DFT results

WC-type hafnium monosulfide (HfS) (space group P6̄m2) | DFT-r2SCAN | hull distance 0.0 meV atom⁻¹ | cohesive energy E_c 6.35 eV/atom | Fermi-level density of states 0.06 per eV per atom | unrenormalised electronic heat capacity coefficient 0.26 mJ/(mol K²) | density 10.21 g/cm³ | heat of formation with spin-orbit effects included -1.687 eV/atom
Sc₃CoSn intermetallic (space group P6₃/mmc) | DFT-r2SCAN | hull distance 103 meV atom⁻¹ | cohesive energy E_c 4.43 eV/atom | Fermi-level density of states 0.27 per eV per atom | unrenormalised electronic heat capacity coefficient 3.20 mJ/(mol K²) | density 4.97 g/cm³ | heat of formation with spin-orbit effects included -0.418 eV/atom
Hf2FeRh (space group P4/mmm) | DFT-r2SCAN | hull distance 14 meV atom⁻¹ | cohesive energy E_c 6.27 eV/atom | Fermi-level density of states 0.52 per eV per atom | unrenormalised electronic heat capacity coefficient 4.88 mJ/(mol K²) | density 13.02 g/cm³ | heat of formation with spin-orbit effects included -0.567 eV/atom
BiGeSr₄ (space group C2/c) | DFT-r2SCAN | hull distance 86 meV atom⁻¹ | cohesive energy E_c 2.95 eV/atom | Fermi-level density of states 0.23 per eV per atom | unrenormalised electronic heat capacity coefficient 3.30 mJ/(mol K²) | density 4.48 g/cm³ | heat of formation with spin-orbit effects included -0.717 eV/atom
tantalum diselenide (TaSe2) (space group R3̄m) | r2SCAN+rVV10 | hull distance 31 meV atom⁻¹ | cohesive energy E_c 5.49 eV/atom | Fermi-level density of states 0.54 per eV per atom | unrenormalised electronic heat capacity coefficient 3.81 mJ/(mol K²) | density 8.41 g/cm³ | heat of formation with spin-orbit effects included -0.903 eV/atom [experiment: TaSe2 (2H, P63/mmc): density 8.66 g/cm³; TaSe2 (P63/mmc): Sommerfeld coefficient 4.5 mJ/(mol K²) (with the Fermi surface partly gapped by charge-density waves, from the heat capacity)]
As₃Bi₂Sb (space group Pmmn) | r2SCAN+rVV10 | hull distance 61 meV atom⁻¹ | cohesive energy E_c 2.82 eV/atom | Fermi-level density of states 0.13 per eV per atom | unrenormalised electronic heat capacity coefficient 1.86 mJ/(mol K²) | density 8.15 g/cm³ | heat of formation with spin-orbit effects included 0.058 eV/atom
Y₃CoPt intermetallic (space group P2₁/c) | DFT-r2SCAN | hull distance 116 meV atom⁻¹ | cohesive energy E_c 5.08 eV/atom | Fermi-level density of states 0.77 per eV per atom | unrenormalised electronic heat capacity coefficient 9.05 mJ/(mol K²) | density 7.39 g/cm³ | heat of formation with spin-orbit effects included -0.524 eV/atom
Y₂Pt₅Cu₅ intermetallic (space group Pmmm) | DFT-r2SCAN | hull distance 23 meV atom⁻¹ | cohesive energy E_c 5.32 eV/atom | Fermi-level density of states 0.32 per eV per atom | unrenormalised electronic heat capacity coefficient 9.0 mJ/(mol K²) | density 12.53 g/cm³ | heat of formation with spin-orbit effects included -0.619 eV/atom
BaSnSb (space group P-6m2) | r2SCAN+rVV10 | hull distance 104 meV atom⁻¹ | cohesive energy E_c 3.56 eV/atom | Fermi-level density of states 0.45 per eV per atom | unrenormalised electronic heat capacity coefficient 3.21 mJ/(mol K²) | density 5.81 g/cm³ | heat of formation with spin-orbit effects included -0.736 eV/atom
orthorhombic dimanganese boride (Mn2B) | DFT-r2SCAN | hull distance 37 meV atom⁻¹ | cohesive energy E_c 4.49 eV/atom | Fermi-level density of states 0.22 per eV per atom | unrenormalised electronic heat capacity coefficient 1.56 mJ/(mol K²) | density 7.29 g/cm³ [experiment: density 7.19 g/cm³ (orthorhombic, FeCrB type, single crystal, X-ray diffraction); Mn2B (phase not stated): Sommerfeld coefficient 13.761 mJ/(mol K²)]
yttrium nickel silicide Y₂Ni₃Si₂ (space group C2/m) | DFT-r2SCAN | hull distance 65 meV atom⁻¹ | cohesive energy E_c 5.21 eV/atom | Fermi-level density of states 0.65 per eV per atom | unrenormalised electronic heat capacity coefficient 10.78 mJ/(mol K²) | density 6.05 g/cm³
Pd₂ZnAl₂ intermetallic (space group P4/mbm) | DFT-r2SCAN | hull distance 92 meV atom⁻¹ | cohesive energy E_c 4.03 eV/atom | Fermi-level density of states 0.17 per eV per atom | unrenormalised electronic heat capacity coefficient 2.00 mJ/(mol K²) | density 7.31 g/cm³
V₅Mo₂Al intermetallic (space group I4/mmm) | DFT-r2SCAN | hull distance 40 meV atom⁻¹ | cohesive energy E_c 4.94 eV/atom | Fermi-level density of states 0.67 per eV per atom | unrenormalised electronic heat capacity coefficient 12.72 mJ/(mol K²) | density 7.03 g/cm³
barium bismuth arsenide Ba₅BiAs₂ (space group I4/mcm) | r2SCAN+rVV10 | hull distance 0.0 meV atom⁻¹ | cohesive energy E_c 3.73 eV/atom | Fermi-level density of states 0.05 per eV per atom | unrenormalised electronic heat capacity coefficient 0.88 mJ/(mol K²) | density 5.49 g/cm³ | heat of formation with spin-orbit effects included -1.254 eV/atom
BGe₃Zr₅ (space group P6₃/mcm) | DFT-r2SCAN | hull distance 20 meV atom⁻¹ | cohesive energy E_c 6.05 eV/atom | Fermi-level density of states 0.54 per eV per atom | unrenormalised electronic heat capacity coefficient 11.52 mJ/(mol K²) | density 7.01 g/cm³
NbRh₄In₃ intermetallic (space group I4/mmm) | DFT-r2SCAN | hull distance 0.0 meV atom⁻¹ | cohesive energy E_c 4.96 eV/atom | Fermi-level density of states 0.21 per eV per atom | unrenormalised electronic heat capacity coefficient 3.92 mJ/(mol K²) | density 10.79 g/cm³